{"formula": "tungsten oxide (WO3)", "sg": "No. 19", "case": "(100)-oriented surface", "xc": "r²SCAN", "remark": "perhaps lowered by a distortion", "surface energy per unit area [J/m2]": 0.7}
{"formula": "RbTlH2Cl4", "sg": "No. 97", "xc": "HSE", "computed E_gap [eV]": 5.1}
{"formula": "antifluorite Li2O", "xc": "r²SCAN+rVV10", "formation energy per atom [eV atom⁻¹]": -2.0, "observed": "formation enthalpy = -599 kJ/mol (298 K)"}
{"formula": "intermetallic NbAu", "sg": "No. 67", "xc": "r²SCAN", "remark": "metallic, and in good metals electrons carry most of the heat", "electronic thermal conductivity from the Wiedemann–Franz law at 300 K [W/(m K)]": 47, "Pugh's ratio B/G": 5.39, "longitudinal wave speed cL [km/s]": 3.90, "transverse acoustic velocity [km/s]": 1.50, "average elastic wave velocity vm [km/s]": 1.71, "Debye temp. [K]": 195, "κ_min [W/(m K)]": 0.57}
{"formula": "intermetallic TaNb2MoCo2", "sg": "No. 42", "xc": "r²SCAN", "Vzz(Ta) [×10²¹ V/m²]": 6.83, "(Vxx − Vyy)/Vzz at the Ta site": 1, "unsigned quadrupole coupling constant (QCC) of Ta [MHz]": 523, "maximum tantalum nuclear quadrupole resonance (NQR) frequency [MHz]": 100, "Vzz(Nb) [×10²¹ V/m²]": 6.04, "(Vxx − Vyy)/Vzz at the Nb site": 0.68}
{"formula": "intermetallic CrMn4Ga", "sg": "No. 12", "xc": "r²SCAN", "Vzz(Cr) [×10²¹ V/m²]": 0.48, "(Vxx − Vyy)/Vzz at the Cr site": 0.01, "unsigned quadrupole coupling constant (QCC) of Cr [MHz]": 1.74, "maximum chromium nuclear quadrupole resonance (NQR) frequency [MHz]": 0.869, "Vzz(Ga) [×10²¹ V/m²]": 3.08, "(Vxx − Vyy)/Vzz at the Ga site": 0.32}
{"formula": "SmAsSe", "sg": "No. 129", "case": "(001) plane strained biaxially by -2.4%", "xc": "GGA-PBEsol", "magnetization M [μ_B/atom]": 1.7}
{"formula": "half-Heusler TiNiSn", "sg": "No. 216", "xc": "PBE0", "compression modulus [GPa]": 143, "observed": "bulk modulus = 124.9 GPa"}
{"formula": "intermetallic NbCr", "sg": "No. 221", "xc": "r²SCAN", "unscreened free-carrier plasma energy ħω_p [eV]": 6.99, "ħω of the lowest plasmon [eV]": 11.13, "solar absorptance αs (opaque) [%]": 40, "daylight transmittance of a 10 nm film [%]": 13, "absorptive part ε2 of the interband dielectric function averaged from 800 to 2500 nm": 10}
{"formula": "copper cadmium gallium sulfide (CuCdGaS3)", "sg": "No. 9", "case": "temperature: 300", "xc": "r²SCAN+rVV10", "maximum directional lattice thermal conductivity at 300 K from the Boltzmann transport equation with r2SCAN [W/(m K)]": 5.37, "r2SCAN-BTE orientationally averaged lattice thermal conductivity at 300 K in the isotopically pure limit [W/(m K)]": 4.80, "four-phonon (4ph) share of scattering among the phonons responsible for heat transport at 300 K from the Peierls–Boltzmann equation in r2SCAN [%]": 16.0, "mean free path above which phonons carry half of the heat at 300 K (Boltzmann transport, r²SCAN) [nm]": 156.8, "phononic thermal conductivity κph parallel to the crystallographic a axis at 300 K from the BTE at the r2SCAN level [W/(m K)]": 4.82, "phonon thermal conductivity along b at 300 K from r²SCAN Boltzmann transport calculations [W/(m K)]": 4.51}
{"formula": "Pb4Cd3SeTe6", "sg": "P-1", "case": "Na substituting for Cd (site 2 of 2), 1 in 6", "xc": "r²SCAN+rVV10+SOC", "remark": "doubtful: it includes the strain energy of another functional's geometry", "substitutional energy [eV]": -0.7}
{"formula": "ordered Mg0.5Zn0.5Te", "sg": "No. 122", "case": "n-type conduction", "xc": "r²SCAN+SOC", "maximum power factor per unit relaxation time (PF/τ) at 300 K [×10¹⁰ W/(m K² s)]": 18, "maximum power factor per unit relaxation time (PF/τ) at 600 K [×10¹⁰ W/(m K² s)]": 55, "maximum power factor per unit relaxation time (PF/τ) at 900 K [×10¹⁰ W/(m K² s)]": 89}
{"formula": "K2PrCl5", "sg": "Pnma", "xc": "r²SCAN+rVV10", "root-mean-square displacement of K along one axis at 0 K [angstrom]": 0.066, "root-mean-square displacement of Pr along one axis at 0 K [angstrom]": 0.039, "root-mean-square displacement of Cl along one axis at 0 K [angstrom]": 0.062}
{"formula": "Ba2Mg3ZnGe4", "sg": "P-4m2", "xc": "r²SCAN", "400–700 nm absorption cross section per volume of a sphere in water in the small-particle limit [μm²/μm³]": 11, "700–1350 nm absorption cross section per volume of a sphere in water in the small-particle limit [μm²/μm³]": 9.0}
{"formula": "SrYAuTe3", "sg": "Pnma", "xc": "r²SCAN+rVV10", "hull distance [meV/atom]": 11, "cohesion energy [eV atom⁻¹]": 4.32, "ρ [g/cm3]": 6.92, "SOC-corrected formation energy [eV atom⁻¹]": -1.376}
{"formula": "Ag2IF·H2O", "sg": "P21", "case": "holes", "xc": "r²SCAN+SOC", "Seebeck coefficient (1e+18 cm⁻³ doping, 600 K) [μV/K]": 631, "Seebeck coefficient (1e+19 cm⁻³ doping, 600 K) [μV/K]": 433, "Seebeck coefficient (1e+20 cm⁻³ doping, 600 K) [μV/K]": 241, "Seebeck coefficient (1e+21 cm⁻³ doping, 600 K) [μV/K]": 80}
{"formula": "MgNi3In2", "sg": "Cmmm", "xc": "r²SCAN", "remark": "metallic, and in good metals electrons carry most of the heat", "Pugh's ratio B/G": 2.68, "longitudinal wave speed cL [km/s]": 4.75, "transverse acoustic velocity [km/s]": 2.37, "average elastic wave velocity vm [km/s]": 2.66, "Debye temp. [K]": 323, "κ_min [W/(m K)]": 0.88}
{"formula": "tetragonal zinc fluoride (100) grown on cubic boron phosphide (110)", "xc": "r²SCAN+rVV10", "work of interfacial separation [J/m2]": 2.52, "minimum atom–atom distance between film and substrate [angstrom]": 1.47, "interfacial dipole energy [eV]": -0.33}
{"formula": "zirconium aluminum germanide (Zr4AlGe)", "sg": "No. 97", "case": "(312)-oriented surface", "xc": "r²SCAN", "surface energy per unit area [J/m2]": 1.9}
{"formula": "Mo(N3)2", "sg": "P-3m1", "case": "double counting: following, bands: r2scan, kelvin: 600", "xc": "r²SCAN+DMFT at 600 K", "proportion of states on the magnetic ions at the poorer edge of the DMFT band gap, defined as 0 if the gap is absent or set by a broad band [%]": 0.00}
{"formula": "cesium rubidium mercury antimonide (Cs2Rb2HgSb2)", "sg": "No. 166", "xc": "r²SCAN+rVV10", "effective hole mass parallel to the ab plane [m₀]": 1.9, "hole mass parallel to the c-axis [m₀]": 37}
{"formula": "beryllium copper scandium telluride (Be2CuScTe4)", "sg": "No. 42", "xc": "SevenNet-0+D3(BJ) (machine-learned potential)", "volume [Å3/atom]": 26}
{"formula": "SbP4O12", "sg": "No. 4", "xc": "r²SCAN", "total spin mag. moment incl. SO coupling [μB per formula unit]": 1.00}
{"formula": "barium bismuth selenide (Ba3Bi2Se6)", "sg": "No. 12", "case": "(001)-oriented surface, terminated by half a plane of Se over Bi, from the bulk band edges", "xc": "HSE", "E_vac − E_CBM [eV]": 4.3}
{"formula": "ordered Mg0.5Zn0.5Se", "sg": "No. 115", "xc": "r²SCAN+SOC", "ΔSO [eV]": 0.37, "spin-orbit-induced spin splitting in the valence band [meV]": 0.00, "conduction-band spin splitting [meV]": 0.00}
{"formula": "calcium copper oxide (CaCu2O4)", "sg": "No. 88", "xc": "r²SCAN", "bandgap pressure coefficient αP [meV/GPa]": 11.5, "computed bandgap volume deformation potential αV [eV]": -1.44, "computed change in the smallest direct energy gap per unit volumetric strain [eV]": -2.27, "inverse volume compressibility [GPa]": 125}
{"formula": "SrSc2Si3O10", "sg": "P21/m", "xc": "r²SCAN+SOC", "spin-orbit-induced spin splitting in the valence band [meV]": 0.00, "valence-band linear Rashba/Dresselhaus spin-splitting coefficient [eV Å]": 0.00, "conduction-band spin splitting [meV]": 0.00, "conduction-band spin-splitting coefficient α [eV Å]": 0.00}
{"formula": "C12H12Cl2CoN2", "sg": "No. 2", "xc": "r²SCAN+rVV10", "magnetization M [μ_B/atom]": 0.0}
{"formula": "intermetallic TiBi2", "sg": "No. 70", "xc": "r²SCAN", "Ti 3d PDOS at EF (states/eV/Ti atom)": 0.64, "Bi 6s PDOS at EF (states/eV/Bi atom)": 0.019, "Bi 6p PDOS at EF (states/eV/Bi atom)": 0.23}
{"formula": "intermetallic La2PtAuAl6", "sg": "No. 99", "xc": "PBEsol+SOC", "ħΩ_p [eV]": 3.7, "root-mean-square Fermi velocity [×10⁶ m/s]": 0.49, "sum of the spin-up and spin-down DOS at the Fermi energy [per eV per atom]": 0.44, "λep": 0.37, "transport electron-phonon coupling constant": 0.36, "energy below which phonons contribute 50% of the transport coupling constant λtr [meV]": 13}
{"formula": "hexagonal boron nitride (0001) grown on monoclinic hafnium triselenide (001)", "xc": "r²SCAN+rVV10", "work of interfacial separation [J/m2]": 0.32, "minimum atom–atom distance between film and substrate [angstrom]": 3.47, "interfacial dipole energy [eV]": -0.14}
{"formula": "Ti3Ag", "sg": "Pm-3n", "xc": "HSE", "computed E_gap [eV]": 0.0}